| formula | symmetry | case | method | average volume per atom [Å³/atom] | experiment |
|---|---|---|---|---|---|
| Hg$_{5}$Se$_{4}$Te | #160 | - | GGA-PBEsol | 30.1 | - |
| aluminum germanide (Al$_{2}$Ge) | #51 | - | r²SCAN | 18.6 | - |
| Zr3MnB7 | Cmcm | - | r²SCAN | 10.1 | - |
| Y5Rh3 | P4/ncc | - | r²SCAN | 23.6 | - |
| LaTaO4 | P2/c | - | r²SCAN | 13.8 | LaTaO4 (Cmc21): volume 13.72 Å³/atom (diffraction) |
| AgHgIS | #51 | +0.8% biaxial strain parallel to (001) | SCAN | 29.6 | unstrained AgHgIS (Pmma): volume 29.06 Å³/atom (diffraction) |
| intermetallic HfMn$_{3}$Pt$_{12}$ | #123 | - | r²SCAN | 15.2 | - |
| GaO$_{3}$Si | #88 | - | r²SCAN | 15.7 | - |
| AuHf3N | Pm-3m | - | optB86b-vdW | 16.8 | - |
| GeNb$_{2}$Ni$_{2}$Si | #74 | - | GGA-PBEsol | 13.7 | - |
| strontium iridium oxide (SrIr$_{2}$O$_{6}$) | #162 | - | r²SCAN | 14.1 | - |
| barium nickel oxide (Ba$_{3}$NiO$_{4}$) | #148 | - | r²SCANh | 18.4 | - |
| C$_{2}$H$_{3}$N$_{3}$O$_{4}$SZn | #2 | - | r²SCAN+rVV10 | 10.4 | volume 10.77 Å³/atom (291 K, diffraction) |
| intermetallic Zr$_{6}$AuAg | #200 | - | r²SCAN+SOC | 21.1 | - |
| D019 Co$_{3}$W | - | -0.8% biaxial strain parallel to (10$\bar{1}$0) | GGA-PBEsol | 11.0 | unstrained Co3W (P63/mmc): volume 11.69 Å³/atom (diffraction) |
| cesium cobalt oxide (Cs$_{3}$CoO$_{3}$) | #63 | - | r²SCAN+U+rVV10 | 24.5 | - |